First-principles data

compound & space group & system & method & remark & result & experimental value \\
\hline
tetragonal IrEuGe$_{3}$ & I4mm, #107 & - & optB86b-vdW & - & length of lattice vector a 4.429 angstrom; length of lattice vector c 10.034 angstrom & a = 4.43, c = 10.041 Å (tetragonal BaNiSn3-type, powder XRD) \\
Rb2USe2S2 & Immm & - & r2SCAN+rVV10 & - & hole effective mass along [100] 0.71 m0; hole eff. mass (b direction) 1.3 m0; hole effective mass along [001] 2.5 m0 & - \\
monoclinic Ga$_{3}$Cu$_{3}$Te$_{4}$Se$_{2}$ & C2, #5 & $\mathrm{Co_{Cu}}$, 4c site (0.13, 0.51, 0.38), most favorable growth conditions for this defect & r2SCAN+rVV10 with HSE06 band edges & further charges may be stable & formation energy E$_{f}$ of the defect with charge +1 for a Fermi level at the top of the valence band 0.00 eV; formation energy E$_{f}$ of the defect with charge 0 for a Fermi level at the top of the valence band 0.43 eV; formation energy E$_{f}$ of the defect with charge -1 for a Fermi level at the top of the valence band 2.10 eV; formation energy E$_{f}$ of the defect with charge -2 for a Fermi level at the top of the valence band 4.01 eV & - \\
hexagonal Al$_{2}$SrP$_{2}$ & P6$_{3}$/mmc, #194 & - & r2SCANh & - & theoretical minimum direct band gap 2.179 eV & - \\
triclinic C$_{32}$H$_{28}$F$_{6}$N$_{8}$O$_{4}$Zn & P-1, #2 & $\mathrm{V_{F}}$, chemical potentials from equilibrium with the compound's decomposition products, position 2i, (x, y, z) = (0.5, 1.0, 0.66) & r2SCAN+rVV10 with HSE06 band edges & - & formation energy E$_{f}$ of the defect with charge +1 for a Fermi level at the top of the valence band -0.24 eV; formation energy E$_{f}$ of the defect with charge 0 for a Fermi level at the top of the valence band 0.69 eV; formation energy E$_{f}$ of the defect with charge -1 for a Fermi level at the top of the valence band 4.45 eV & - \\
cubic ZnCo$_{2}$Zr & Fm-3m, #225 & - & PET-OMat-S (machine-learned potential) & - & lowest optical-branch frequency at the BZ center (negative for an imaginary mode) 189.9 cm-1 & - \\
orthorhombic Sn$_{3}$Fe$_{6}$TiHf$_{2}$ & Immm, #71 & - & hybrid DFT (HSE06) & - & theoretical band-gap energy 1.6 eV & - \\
orthorhombic SnTl$_{3}$Cs(110) surface & Cmcm, #63 & - & RPBE & relaxed again to an a axis 6% longer than its try's & RPBE-calculated carbon adsorption energy ΔE_C* 4.86 eV & - \\
triclinic C$_{13}$H$_{13}$CuKN$_{2}$O$_{3}$S & P-1, #2 & - & r2SCAN+rVV10 & - & effective valence band density of states (300 K) 1e+21 cm⁻³; ΔE to next VB (same spin) 0.00 eV; absolute energy difference between the majority- and minority-spin VBMs 0.01 eV & - \\
monoclinic CrPbTeO$_{6}$ & C2, #5 & - & DFT (r2SCAN) & - & conduction-band effective mass at 12° from the normal to the (001) plane 4.0 m0; electron effective mass m$_{e}$* along the b direction 15 m0; effective electron mass at 12° to the a direction 15 m0 & - \\
SrPt5 & P6/mmm & - & PBEsol + SOC & - & (1/ρ)(dρ/dT) at 300 K 0.35 % per K; 77 K resistivity 4.7 micro-ohm cm; ρ$_{wire}$ (8 nm, 300 K, best of three axes) 26 micro-ohm cm; current-weighted carrier mean free path ℓ (300 K) 7.1 nm; Drude lifetime τ$_{D}$ at T = 300 K 13 fs; carrier thermal conductivity at 300 K according to the Wiedemann–Franz law 32 W m⁻¹ K⁻¹ & - \\
cubic MnBi$_{2}$Se$_{4}$ & Fd-3m, #227 & - & r2SCAN+rVV10 & - & magnitude of the Mn spin magnetic moment with spin-orbit coupling 4.24 μB & - \\